Ba2 Bi2 Mg1 [Cmc21] / HSE06 + spin-orbit coupling / intrinsic Seebeck coefficient along the a axis at 600 K -108 μV K⁻¹ / intrinsic Seebeck coefficient along the a axis at 900 K -104 μV K⁻¹ / undoped thermopower at 600 K with ∇T along b -124 μV K⁻¹ / undoped thermopower at 900 K with ∇T along b 13 μV K⁻¹
rock-salt NaH (100)/cubic Ge (111) heterointerface / r2SCAN+rVV10 with HSE06 band edges / valence band offset ΔE_v (positive if lower in Ge) -2.37 eV / conduction band offset ΔE_c (positive if lower in Ge) 1.86 eV
Ge1 Ni2 Si1 [Pmc21] / WC (remark: doubtful: it includes the strain energy of another functional's geometry) / formation energy from the elements -0.44 eV atom⁻¹
RbBa2ReO6 [P21/c] / r2SCAN shifted to the HSE06 gap / direct-transition absorption onset at α = 1 × 10⁴ cm⁻¹ 3.80 eV / computed absorption onset relative to the band gap 0.33 eV / direct-transition absorption onset at α = 10 × 10⁴ cm⁻¹ 4.13 eV / 589 nm absorption coefficient due to k-conserving transitions 0.00 per μm / ideal PCE at 0.5 μm absorber thickness (direct transitions only) 0.3 %
Pt1 Sc3 Zn2 [P-3m1] / r²SCAN / total DOS at the Fermi energy calculated with SOC 0.65 per eV per atom / cohesive energy E_c including the spin-orbit interaction 4.09 eV atom⁻¹
Al1 Fe1 La2 O6 [I4/m] / GGA-PBEsol (remark: not the ground state) / lowest zone-centre optic mode frequency (negative when imaginary) -72.20 cm^-1
Al1 Cu1 Hf1 Rh1 [F-43m], Nb incorporated on the Hf sublattice (Nb(Hf)), 1 out of 8 / HSE / density of states N(E) averaged over approximately E_F ± 0.4 eV 0.452 states/eV per atom
Br1 Ca2 N2 [C2/c] / r²SCAN / N(E_F) 0.26 per eV per atom
Al1 Nb1 Zn2 [P4/mmm] / HSE (remark: doubtful: it includes the strain energy of another functional's geometry) / formation energy from the elements -0.33 eV atom⁻¹
Cd2AgZn [Pm] / GGA-PBEsol / ⟨d⟩ from the Cd site to its 13 NNs 3.004 Å
In1 Pd2 Sr6 [Immm] / r²SCAN / formation energy from the elements -0.43 eV atom⁻¹
C8H36N4O16P4 [P-1] / r2SCAN+rVV10 / computed min. direct gap 6.14 eV
CuMg14AlO16 [Pmmm] / r²SCAN / energy above hull (E_hull) 55 meV/atom / cohesion energy 5.24 eV atom⁻¹ / calculated density 3.84 g/cm³
La1 Pd1 Zn2 [Cmcm] / r²SCAN / G-modulus 19.7 GPa / E 54.5 GPa / Poisson ratio 0.38 / calculated density 7.85 g/cm³ / bulk modulus B 72.3 GPa / universal anisotropy factor A_U 5.7
Br2 Nb1 S2 [P-1], p-type carriers / r2SCAN + spin-orbit coupling / thermoelectric power at 600 K and a carrier density of 1e+18 cm⁻³ 738 μV K⁻¹ / thermoelectric power at 600 K and a carrier density of 1e+19 cm⁻³ 540 μV K⁻¹ / thermoelectric power at 600 K and a carrier density of 1e+20 cm⁻³ 341 μV K⁻¹ / thermoelectric power at 600 K and a carrier density of 1e+21 cm⁻³ 141 μV K⁻¹
Tl2SnCl6 [Fm-3m], -1.5% biaxial strain in the (001) plane / GGA-PBEsol (remark: without LO-TO splitting) / top zone-centre optical mode 310 cm^-1
SrPtP2 [Cmcm] / r²SCAN / mean ε2 over 800–2500 nm (interband only, no Drude term) 5.5
Al2 Ni1 Se4 [C2/m] / GGA-PBEsol (remark: not the ground state; doubtful) / density of states N(E) averaged over approximately E_F ± 0.2 eV 0.458 states/eV per atom
Li2 P2 Th1 [P-3m1] / r²SCAN / 1D u_rms(Li) at 0 K 0.090 Å / 1D u_rms(Th) at 0 K 0.030 Å / 1D u_rms(P) at 0 K 0.050 Å
Cu2 In2 S1 Se3 [C2], Mg incorporated on the In sublattice (Mg(In)) / HSE / transition level ε(0/1−) measured from the VBM 0.04 eV / transition level ε(0/1−) measured down from the CBM 0.84 eV
K2NiF4-type Sr2RuO4 / SevenNet-l3i5 (machine-learned potential) / volume per atom 14.1 A^3/atom [experimental value: volume = 13.55 Å³/atom (100 K, diffraction)]
Ga1 Ni1 Sc4 Zn2 [R-3m] / r²SCAN / electric field gradient V_zz at Ni 1.48 ×10²¹ V/m² / η_Q(Ni) 0.00 / magnitude of the Ni quadrupole coupling constant 5.79 MHz / maximum nickel nuclear quadrupole resonance (NQR) frequency 2.89 MHz / electric field gradient V_zz at Zn 0.70 ×10²¹ V/m² / η_Q(Zn) 0.00
CuMn2O4 [I41/amd] / r2SCAN+U / electric field gradient V_zz at Cu -7.32 ×10²¹ V/m² / η_Q(Cu) 0.00 / magnitude of the Cu quadrupole coupling constant 39.0 MHz / maximum copper nuclear quadrupole resonance (NQR) frequency 19.5 MHz / electric field gradient V_zz at Mn -1.56 ×10²¹ V/m² / η_Q(Mn) 0.96
Fm-3m Cs2SnCl6(100) on I-4 Cu2ZnSnS4(001) / r2SCAN+rVV10 / W_sep 0.359 J/m2 / minimum interfacial distance 2.36 Å